Calculated properties

| Formula | Symmetry | System | Functional | Remark | Result |
|---|---|---|---|---|---|
| SiGe₉ | I4̄m2 | +1.6% uniaxial strain along [110], other dimensions held | DFT (PBEsol) | - | lowest optical phonon at the zone centre (negative if imaginary) 61.06 cm⁻¹ |
| BaAs₃ | C2/m | - | DFT (PBEsol) | - | density of states within about 0.2 eV of the Fermi level 0.115 states/eV per atom |
| RhY₃Te | P2₁/m | - | r²SCAN+rVV10 | - | reflectance (450 nm) 38 %; reflectance (550 nm) 35 %; reflectance (633 nm) 38 %; reflectance (650 nm) 39 % |
| MgCaBa | I4mm | - | DFT-LDA | - | volume 37.5 Å³/atom |
| Cm5Ru2O12 | C2/m | - | r2SCAN meta-GGA | - | sizes of spin moments (with spin-orbit coupling, Cm) 6.16 μB; sizes of spin moments (with spin-orbit coupling, Ru) 1.27 μB |
| La4Ta2O11 | P-1 | - | GW (G₀W₀@r²SCAN) | - | theoretical smallest direct gap 4.931 eV |
| wurtzite GaN | P6₃mc | +1% biaxial strain in the (10-10) plane | PBE0 | - | lowest optical phonon at the zone centre (negative if imaginary) 144.6 cm⁻¹ |
| Ge3SnO8 | Pmmm | - | r2SCAN meta-GGA | - | bulk modulus 238 GPa |
| MgO | Fm3̄m | gallium-for-magnesium substitution paired with hydrogen at an interstitial site | PBE0 | - | transition level above valence band (+2/0) 4.50 eV; transition level above valence band (0/-2) 6.62 eV |
| Ag2RuO2F4 | C2/m | - | r²SCAN+rVV10 shifted to the HSE06 gap | - | refractive index at long wavelengths 2.57; electronic permittivity 6.62; birefringence at long wavelengths 1.617; birefringence at 589 nm 4.118; onset of direct absorption at 1 per μm 2.07 eV |
| GaZn₃Pt₄Ba₂ | P4̄m2 | - | r2SCAN meta-GGA | - | states at the Fermi level 0.42 per eV per atom |
| CeEr3S6 | P21/m | - | r2SCAN meta-GGA | One compound that might be among its lowest competing phases, CeErS3 (from the Materials Project, space group Pnma, with 60 atoms in its primitive cell), went uncalculated, so the energy above the hull may be too low | energy above hull 0.0 meV/atom |
| ZnIr₂Ni | Cm | - | r2SCAN meta-GGA | - | nearest neighbours (Ni–Zn) 2.54 Å; nearest neighbours (Ir–Ir) 2.58 Å |
| Li₄Cs₄PoTe₃ | I4mm | - | r2SCAN meta-GGA | - | hole mass (harmonic mean over directions) 0.783 m_e |
| HfZn₄Cd₁₁Te₁₆ | I4̄2m | - | HSE06 hybrid DFT | - | theoretical band gap 0.00 eV |
| ZnBeTe2 | Pmn21 | interstitial Be | HSE06 hybrid DFT | further charges may be stable | transition level above valence band (0/-2) 2.23 eV; transition level below conduction band (0/-2) 0.34 eV |